Calculated properties

| Crystal | Symmetry | Case | Theory | Average volume per atom [Å³ per atom] | experimental value |
|---|---|---|---|---|---|
| Cu2W2O7 | C2/m | - | DFT-HSE06 | 13.5 | - |
| monoclinic Ta5Ti3Si8 | #8 | - | DFT-HSE06 | 14.9 | - |
| tetragonal Zr5Mn4Zn | #123 | - | DFT-r2SCAN | 18.9 | - |
| trigonal RbNaZnF6 | #149 | - | optPBE-vdW | 17.9 | - |
| Ga3AlN4 | Cm | - | LAK | 11.4 | - |
| trigonal NaLiSc2S4 | #156 | biaxially strained by -4.5% in the (0001) plane | DFT-PBEsol | 17.5 | - |
| CaIr2C2 | Fddd | - | optB88-vdW | 14.3 | - |
| trigonal NaAgBaFeV2O8 | #156 | - | PET-OMat-S (machine-learned potential) | 14.4 | - |
| monoclinic K2NdSmS4 | #10 | - | r2SCAN+rVV10 | 27.0 | - |
| CeOsSi | P4/nmm | - | DFT-r2SCAN | 20.4 | volume = 20.02 Å³/atom (diffraction) |
| monoclinic Ba2GaBiO | #11 | - | r2SCAN+rVV10 | 30.8 | - |
| orthorhombic ScNbFe | #38 | - | DFT-r2SCAN | 17.4 | - |
| triclinic Ni2Mo3Cl14 | #2 | - | r2SCAN+U+rVV10 | 25.1 | - |
| monoclinic NiCoSb2S2 | #4 | - | DFT-r2SCAN | 17.1 | - |
| Na3HoTm2S6 | C2/m | - | DFT-r2SCAN | 22.0 | - |
| Fe2Ir | C2/m | - | DFT-r2SCAN | 13.0 | - |
| monoclinic ordered In0.5Ga0.5As | #8 | - | PET-OMat-S (machine-learned potential) | 26.6 | - |
| tetragonal Ag2CuAsSe4 | #121 | - | DFT-r2SCAN | 24.4 | - |
| tetragonal CoPtNi2 | #119 | - | PET-OMat-S (machine-learned potential) | 12.1 | - |
| trigonal Ca3BiTe2 | #164 | - | r2SCAN+rVV10 | 32.6 | - |
| CuAl(Te0.75Se0.25)2 | #122 | random solid solution | r2SCAN+rVV10 | 25.5 | - |
| NbIr | P4/mmm | -1.5% uniaxial strain along [100] | OFR2 | 15.5 | unstrained NbIr (P4/mmm): volume = 15.65 Å³/atom (diffraction) |
| hexagonal ordered TiSe1.5Te0.5 | #187 | [0001] axis strained uniaxially by -1.2% | r2SCAN+D3(BJ) | 23.1 | - |
| GeTeCl | P-1 | - | r2SCAN+rVV10 | 28.5 | - |
| orthorhombic MnCuSn | #62 | - | DFT-PBEsol | 15.4 | - |
| C8H4Cu3N7 | C2/c | - | r2SCAN+rVV10 | 10.8 | volume = 11.45 Å³/atom (298 K, diffraction) |
| rhombohedral HfTi2Nb4 | #166 | - | DFT-r2SCAN | 18.4 | - |
| monoclinic K2Cd2OSe2 | #12 | biaxially strained by +1.5% in the (010) plane | r2SCAN+rVV10 | 25.2 | - |
| black orthorhombic CsPbI3 | - | biaxially strained by +1% in the (001) plane | DFT-r2SCAN | 47.1 | unstrained CsPbI3 (Pnma): volume = 47.46 Å³/atom (295 K, diffraction) |
| rhombohedral La2Te | #166 | - | DFT-r2SCAN | 38.8 | - |
| rhombohedral Pt3Sn2Pb | #155 | - | HSE12 | 20.7 | - |
| Ir2Zn3 | C2/m | - | DFT-r2SCAN | 13.9 | - |